Q: What does r²SCAN give for La3Ni2Sn4 (space group C2/m)?
A: The permittivity at 633 nm (ε1) is 4.3 and the permittivity at 633 nm (ε2) is 14.

Task: estimate the r²SCAN result for the (105) facet of Fe5SiB2 (space group I4/mcm, tetragonal).
Answer: surface energy 2.51 J/m2

Task: estimate the r²SCAN result for TiTaRh2 (space group P4/mmm, tetragonal).
Answer: absorption of a small sphere in water (400 to 700 nm) 11 μm²/μm³ and absorption of a small sphere in water (700 to 1350 nm) 5.7 μm²/μm³

Q: What does r²SCAN give for Mn4Ni15Ga (space group P4/mmm, tetragonal)?
A: The mean Bader basin volume (Mn) is 10.0 Å³, the mean Bader basin volume (Ni) is 11.5 Å³ and the mean Bader basin volume (Ga) is 10.9 Å³.

Task: estimate the r2SCAN with HSE06 band edges result for F on O's site in K3(SeO4)F (space group I4/mcm).
Answer: zero phonon line (hole capture at charge -1) 3.16 eV, relaxation energy (hole capture at charge -1) 1.40 eV, mean phonon energy (hole capture at charge -1) 44 meV, lower bound on the Huang Rhys factor (hole capture at charge -1) 32.0, classical barrier to nonradiative capture (hole capture at charge -1) 0.55 eV and emission peak if radiative (hole capture at charge -1) 1.76 eV

Q: What does r²SCAN give for RbLiRuF6 (space group P312, trigonal)?
A: The magnetisation is 0.16 T.

Task: estimate the r²SCAN result for Y3Au2Cd3 (space group P-62m).
Answer: nearest neighbours (Y–Au) 2.98 Å and nearest neighbours (Cd–Cd) 3.00 Å

Q: What does r2SCAN+rVV10 give for amorphous Si30Ge20Se31Te19 (remark: a learned potential made the glass)?
A: The harmonic heat capacity (100 K) is 0.210 J/(g K), the harmonic heat capacity (150 K) is 0.258 J/(g K), the harmonic heat capacity (200 K) is 0.287 J/(g K), the harmonic heat capacity (250 K) is 0.305 J/(g K), the harmonic heat capacity (300 K) is 0.316 J/(g K) and the harmonic heat capacity (400 K) is 0.329 J/(g K).

Task: estimate the r²SCAN result for Er4Ni2InGe4 (space group C2/m, monoclinic).
Answer: reflectance (450 nm) 47 %, reflectance (550 nm) 51 %, reflectance (633 nm) 51 % and reflectance (650 nm) 51 %

Measurements on Hf3SnO8 (alloy, Pbcn) find a static permittivity of 13 (dielectric measurement).
Q: What does GGA-PBEsol give for Hf3SnO8 (space group P-43m, cubic)?
A: The static permittivity is 34.5.

Q: What does r²SCAN give for the (001) facet of Sc2CoAl8 (space group P4/mmm, tetragonal) (ScAl-terminated, with 2 Al and ScAl beneath)?
A: The work function is 3.82 eV.

Q: What does r²SCAN give for NbPt6Cu (space group P4/mmm, tetragonal) (remark: metallic, and in good metals electrons carry most of the heat)?
A: The bulk over shear modulus is 2.82, the longitudinal sound speed is 4.53 km/s, the transverse sound speed is 2.22 km/s, the mean sound speed is 2.50 km/s, the Debye temperature is 301 K and the minimum lattice thermal conductivity is 0.82 W/(m K).

Q: What does r²SCAN give for La4CoSn8 (space group Pmm2, orthorhombic) (remark: metallic, and in good metals electrons carry most of the heat)?
A: The bulk over shear modulus is 1.69, the longitudinal sound speed is 3.75 km/s, the transverse sound speed is 2.16 km/s, the mean sound speed is 2.40 km/s, the Debye temperature is 234 K and the minimum lattice thermal conductivity is 0.48 W/(m K).

Q: What does r2SCAN with HSE06 band edges give for P vacancy in β-RuP4 (space group P-1) (site 2i at 0.27 0.43 0.45) (remark: further charges may be stable)?
A: The transition level above valence band (0/-1) is 1.12 eV, the transition level below conduction band (0/-1) is 0.81 eV, the transition level above valence band (-1/-2) is 1.53 eV, the transition level below conduction band (-1/-2) is 0.40 eV, the transition level above valence band (-2/-3) is 1.77 eV and the transition level below conduction band (-2/-3) is 0.16 eV.

Task: estimate the r²SCAN result for RbNa2AgO2 (space group Pnnm, orthorhombic).
Answer: mean Bader basin volume (Rb) 26.2 Å³, mean Bader basin volume (Na) 9.4 Å³, mean Bader basin volume (Ag) 29.0 Å³ and mean Bader basin volume (O) 19.6 Å³

Task: estimate the PET-OMat-S (machine-learned potential) result for KAlSeTe (space group P2_1, monoclinic).
Answer: volume 33.4 Å³/atom

Q: What does HSE06 with spin–orbit coupling give for holes in Sn2OF2 (space group C2/m)?
A: The highest power factor over relaxation time (300 K) is 15 ×10¹⁰ W/(m K² s), the highest power factor over relaxation time (600 K) is 30 ×10¹⁰ W/(m K² s) and the highest power factor over relaxation time (900 K) is 43 ×10¹⁰ W/(m K² s).

Task: estimate the r2SCAN+U result for Ca4MnFe3Si10O30 (space group P1, triclinic).
Answer: volume 11.6 Å³/atom

Task: estimate the r2SCAN+rVV10 result for Pm-3n Cr3Si(100) on I4/mmm Sr4As2O(001).
Answer: shortest distance across 2.41 Å and interface dipole 1.54 eV

Q: What does HSE give for the (100) surface of SrCuO2(O2) (space group P-1) (ending in O over O, O and Sr, from the bulk band edges)?
A: The surface electron affinity is 3.88 eV.

Q: What does SevenNet-l3i5 (machine-learned potential) give for ordered Li2Te0.5Se0.5S2 (space group C2/m, monoclinic) (remark: doubtful: it relaxed to a cell whose proportions differ from the given one's by over 8%; without LO-TO splitting)?
A: The top optical phonon is 344 cm-1.

Task: estimate the r2SCAN+rVV10 result for K2UPu2Se6 (space group C2/m).
Answer: effective density of valence states at 300 K 8.9e+19 per cm³, distance to the next valence band of its spin 0.21 eV and distance to the valence top of the other spin 1.55 eV

Task: estimate the r2SCANh result for Mg2RuCl6 (space group C2/m, monoclinic).
Answer: net moment 0.00 μB/atom

Task: estimate the r²SCAN result for the (0001) surface of hexagonal InGaO3 (space group P63/mmc) (ending in half a plane of GaO over O).
Answer: outer atoms move out from slab middle (O) 0.56 Å and outer atoms move out from slab middle (Ga) -0.13 Å